Simulation summary

Q: What does r²SCAN give for a randomly mixed alloy of ScxZr1−xNi2Sn (x = 0.25) (space group Fm-3m, #225)?
A: The mean nearest neighbour distances (Sc–Ni) is 2.75 Å and the mean nearest neighbour distances (Zr–Ni) is 2.70 Å.

Task: estimate the MACE-MPA-0 (machine-learned potential) result for Cd2MnPN4 (space group Fmm2, #42).
Answer: volume 12.9 Å³/atom

Q: What does r2SCAN+rVV10 give for Ca2LaZn2Ge2 (space group R-3m, #166)?
A: The colour CIELAB (L*) is 74, the colour CIELAB (a*) is 1, the colour CIELAB (b*) is 5 and the colour CIELAB (C*) is 5.

Task: estimate the r²SCAN result for Hf3Zr2In3 (space group Pmmm, #47).
Answer: reflectance (450 nm) 46 %, reflectance (550 nm) 50 %, reflectance (633 nm) 54 % and reflectance (650 nm) 55 %

Task: estimate the r2SCAN+rVV10 with HSE06 band edges result for a F substitutional on S in zirconium trisulphide (space group P21/m, #11) (site 2e at 0.74 0.25 0.45) (remark: further charges may be stable).
Answer: transition level above valence band (+1/0) 1.86 eV and transition level below conduction band (+1/0) 0.12 eV

Q: What does vdW-DF3-opt1 give for Zr3SiSe (space group Cmcm, #63)?
A: The volume is 20.4 Å³/atom.

Q: What does r²SCAN give for LaMgAg2Au4 (space group R-3m, #166)?
A: The electrons per atom (filled shells, Au 5d) is 9.7 and the band centre from the Fermi level (filled shells, Au 5d) is -4.59 eV.

Task: estimate the r²SCAN result for BeHgZn2S4 (space group I-42m, #121).
Answer: lowest optical phonon at the zone centre (negative if imaginary) 61.12 cm⁻¹, mean electronic relative permittivity 6.047, long-wavelength refractive index (mean over directions) 2.459 and birefringence (extraordinary less ordinary index) -0.100

As measured, Lu (P63/mmc) has a shear modulus of 27.1 GPa, a Young's modulus of 68.6 GPa (hcp, 300 K), a Poisson's ratio of 0.261 (polycrystal, 295 K), a C11 of 88.96 GPa (hcp, single crystal, 147.4 K), a C12 of 32 GPa (single crystal, ultrasonic) and a C13 of 28 GPa (hcp, single crystal, 300 K, adiabatic).
Q: What does r2SCAN0 give for lutecium (space group P63/mmc, #194)?
A: The isotropic shear modulus is 42.8 GPa, the isotropic Young's modulus is 100 GPa, the isotropic Poisson's ratio is 0.168, the elastic constant C11 is 109 GPa, the elastic constant C12 is 34.6 GPa and the elastic constant C13 is 9.2 GPa.

Q: What does r2SCAN, from the elastic constants give for OsAl2 (space group I4/mmm, #139)?
A: The longitudinal sound speed of a polycrystal is 6.51 km/s, the shear sound speed of a polycrystal is 4.01 km/s and the Debye temperature from the elastic constants is 545 K.

Q: What does r2SCAN+rVV10 give for glassy Zr0.57Ti0.22Y0.21Ox (remark: a learned potential made the glass)?
A: The electronic dielectric constant is 4.77 and the static dielectric constant is 24.8.

Task: estimate the r2SCAN+rVV10 result for ordered Hg0.5Cd0.5Te0.5S0.5 (space group R3m, #160) (remark: without LO-TO splitting).
Answer: top optical phonon 241 cm-1

Q: What does r²SCAN give for CoPd2Te2 (space group Ibam, #72)?
A: The states at Fermi level with spin-orbit coupling is 0.39 per eV per atom.

Task: estimate the LDA result for Mg2Al2Se5 (space group P-3m1).
Answer: energy of formation -1.07 eV/atom

Q: What does r2SCAN with HSE06 band edges give for a Ca substitutional on Y in yttrium(III) fluoride (space group P-3c1, #165) (remark: further charges may be stable)?
A: The unpaired electrons (charge 0) is 1 and the unpaired electrons (charge -1) is 0.00.

Q: What does r²SCAN give for a S interstitial defect in Pd6Ag3Te (space group P21/m, #11)?
A: The binding energy of one added S atom is -0.61 eV, the volume that one added S atom takes up is 23.4 Å³ and the change of the cell's net moment with one S atom added is 0.00 μB.